| compound | symmetry | case | method | remark | result | experimental value |
|---|---|---|---|---|---|---|
| Tb6IrBr10 | P-1 | - | r²SCAN+rVV10 | - | number of electrons in occupied 5d states per Tb atom 1.9; VBM-referenced center of mass of the occupied Tb 5d partial DOS -3.41 eV; number of electrons in occupied 5d states per Ir atom 7.8; VBM-referenced center of mass of the occupied Ir 5d partial DOS -3.15 eV; number of electrons in occupied 4p states per Br atom 5.4; VBM-referenced center of mass of the occupied Br 4p partial DOS -5.18 eV | - |
| Nb4GaAlC2 | P-6m2 | - | DFT-r2SCAN | - | (ρλ)_max (worst transport axis) 39.4 ×10⁻¹⁶ Ω m² | - |
| a-La18.18Si18.18O63.64 (at.%) | - | interstitial Pt, avg. over sites | DFT-HSE06 | this method missed its lab check; a learned potential made the glass | vertical transition level (-1 → 0) relative to the valence band maximum 2.18 eV; energy separation from the vertical -1 → 0 level up to the conduction band edge 3.65 eV | - |
| Na2Mg3H8 | C2/m | - | DFT-r2SCAN | - | me* at 2° from the (100) plane normal 0.32 m₀; electron effective mass along b 0.87 m₀; electron mass 2° off the c-axis 1.0 m₀ | - |
| Y6In2Al | P-62m | - | DFT-r2SCAN | - | 4d-projected local density of states at the Fermi level per eV per yttrium atom 0.76; 5s-projected local density of states at the Fermi level per eV per indium atom 0.018; 5p-projected local density of states at the Fermi level per eV per indium atom 0.28; 3p-projected local density of states at the Fermi level per eV per aluminum atom 0.37 | - |
| SnIrO4 | Cmmm | - | DFT-r2SCAN | - | calculated band gap 0.00 eV | - |
| BaPd2Ga | P6_3/mmc | - | DFT-r2SCAN | - | abs(CQ) for Pd 141 MHz; position of the highest-frequency peak in the palladium NQR spectrum 42.3 MHz; EFG Vzz (Ga) 9.55 ×10²¹ V/m²; electric field gradient asymmetry η at the gallium nucleus 0.00; abs(CQ) for Ga 39.5 MHz; position of the highest-frequency peak in the gallium NQR spectrum 19.7 MHz | - |
| CdBeO2 | Pna21 | - | DFT-r2SCAN | - | Fröhlich coupling constant α for electrons 1.18; electron polaron binding energy 85 meV; polaronic electron mass 0.42 m₀; hole polaron coupling constant (Froehlich alpha) 3.06; polaron binding energy Ep (holes) 228 meV; polaron mass for holes 4.5 m₀ | - |
| amorphous SiO2/largely crystalline HfO2 with a mixed oxide layer of 50% In and 50% Li | - | - | DFT-r2SCAN | a learned potential made the glass | ΔVth -0.662 V; added thickness 1.673 Å; energy relative to the crystalline oxide, normalised per cation -0.132 eV | - |
| C12H12O6P2 | P2_1/c | - | r²SCAN+rVV10 | - | nearest-neighbour bond length d(H–O) 1.01 Å; nearest-neighbour bond length d(C–H) 1.08 Å; distance between nearest carbon atoms 1.39 Å; nearest-neighbour bond length d(P–O) 1.51 Å | - |
| In(101) on BeAl2O4(100) | - | - | r²SCAN+rVV10 | this method failed a lab check: work of separation | separation work 1.17 J m-2 | - |
| TaNb3VN5 | P3m1 | - | DFT-r2SCAN | - | cell volume per atom 10.4 Å^3/atom | - |
| Y2Mn2O7 | Fd-3m | (211) surface | DFT-r2SCAN | - | surface formation energy 1.88 J m-2 | - |
| Ti2B | R-3m | - | SOGGA | - | cell volume per atom 13.7 Å^3/atom | - |
| CaBi6V4O20 | P-1 | F on O's site, site 2i at 0.25 0.19 0.76 | r²SCAN with HSE06 band edges | - | zero-phonon transition energy for hole capture by the q = 0 defect 2.91 eV; Franck–Condon shift for hole capture at charge 0 1.17 eV; average phonon energy ⟨ħω⟩ for hole trapping at a defect of charge 0 72 meV; Huang–Rhys factor S (lower bound, hole capture, q = 0) 16.3; ΔEb (classical, nonradiative hole capture, q = 0) 0.64 eV; photoluminescence peak energy for radiative recombination of a valence-band hole with the defect in charge state 0 1.74 eV | - |
| Bi2Ge3O9 | P6_3/m | conduction electrons | r²SCAN + SOC | - | peak relaxation-time-normalized power factor at 300 K 11 ×10¹⁰ W/(m K² s); peak relaxation-time-normalized power factor at 600 K 22 ×10¹⁰ W/(m K² s); peak relaxation-time-normalized power factor at 900 K 28 ×10¹⁰ W/(m K² s) | - |
| corundum-type titanium(III) oxide | - | +3% [1-100] uniaxial strain, lateral dimensions fixed | DFT-PBEsol | - | calculated band gap 0.00 eV | unstrained Ti2O3 (R-3c): band gap 0.1 eV |
| scheelite-type YVO4 | I41/a | - | SG4 | - | lowest q = 0 optical phonon frequency ν_opt (minus sign if imaginary) 147.5 1/cm | - |
| Sc2MoRh5B2 | P4/mbm | - | DFT-r2SCAN | - | abs(CQ) for Mo 1.18 MHz; position of the highest-frequency peak in the molybdenum NQR spectrum 0.353 MHz; EFG Vzz (B) -0.36 ×10²¹ V/m²; electric field gradient asymmetry η at the boron nucleus 0.69; abs(CQ) for B 0.352 MHz; position of the highest-frequency peak in the boron NQR spectrum 0.190 MHz | - |
| Pd2In | Pnma | - | DFT-r2SCAN | - | Drude plasma frequency 5.3 eV; r.m.s. band velocity at the Fermi level 0.66 ×10⁶ m/s; N_↑(EF) + N_↓(EF) 0.41 per eV per atom; λe-ph 0.27; λtr 0.27; energy below which phonons contribute 50% of the transport coupling constant λtr 12 meV | - |
| PtPd2In | P4/mmm | - | DFT-PBEsol | - | lowest q = 0 optical phonon frequency ν_opt (minus sign if imaginary) 111.1 1/cm | - |
| SnP4O12 | C2/c | - | DFT-r2SCAN | - | EFG Vzz (Sn) -9.26 ×10²¹ V/m²; electric field gradient asymmetry η at the tin nucleus 0.68 | - |
| AgBSeS | Cc | - | DFT-r2SCAN | - | shear modulus G 26 GPa; Young's modulus (Y) 71 GPa | - |
| TbCu3FeTi3O12 | R-3 | temperature: 300 | Boltzmann equation in PET-OMat, on a structure that the potential relaxed and DFT didn't | without scattering by spins | direction-averaged lattice thermal conductivity at 300 K from the phonon BTE with a machine-learning interatomic potential 3.01 W m-1 K-1; lattice contribution to the thermal conductivity at 300 K, maximum over all directions (Boltzmann transport, machine-learnt potential) 3.01 W m-1 K-1; Boltzmann-transport lattice thermal conductivity κl along the poorest-conducting direction at 300 K from a machine-learned force field 3.01 W m-1 K-1; κL,max/κL,min at 300 K (MLIP, BTE) 1.00; average isotopically pure lattice thermal conductivity at 300 K (BTE, machine-learning potential) 3.02 W m-1 K-1; κ_lat (a axis, 300 K, MLIP-BTE) 3.01 W m-1 K-1 | - |
| InWO4 | Cmmm | (010) surface | DFT-r2SCAN | - | surface formation energy 0.85 J m-2 | - |
| Ta2GaCl6 | C2/m | - | r²SCAN+rVV10 | - | shortest bond length from Cl to its first coordination sphere 2.487 Å; maximum first-shell Cl–neighbour separation r_max 2.548 Å | - |
| Li4CuH5 | R-3m | - | DFT-r2SCAN | - | E_form -0.31 eV atom⁻¹ | - |
| Hf3Mn7Fe2 | R-3m | - | DFT-r2SCAN | - | calculated band gap 0.00 eV | - |
| c-silicon | - | Sb on a lattice site neighboring a monovacancy | DFT-HSE06 | at or just beyond a band edge in HSE06 | double donor level (2+/+) above Ev -0.03 eV; double donor level (2+/+) below Ec 1.18 eV | - |
| Mg3Au | P63/mmc | - | DFT-r2SCAN | - | cell volume per atom 20.0 Å^3/atom | volume 19.72 Å³/atom (diffraction) |
| MnRuRhSn | F-43m | - | DFT-r2SCAN | - | absolute value of the spin moment μS at the Mn site (SOC included) 3.95 Bohr magnetons; absolute value of the spin moment μS at the Rh site (SOC included) 0.18 Bohr magnetons | - |
| AlInN2(110) [wurtzite (10-10)] on top of MgF2(101) | - | - | r²SCAN+rVV10 with HSE06 band edges | - | Ev(AlInN2) - Ev(MgF2) 4.35 eV; Ec(AlInN2) - Ec(MgF2) -2.76 eV | - |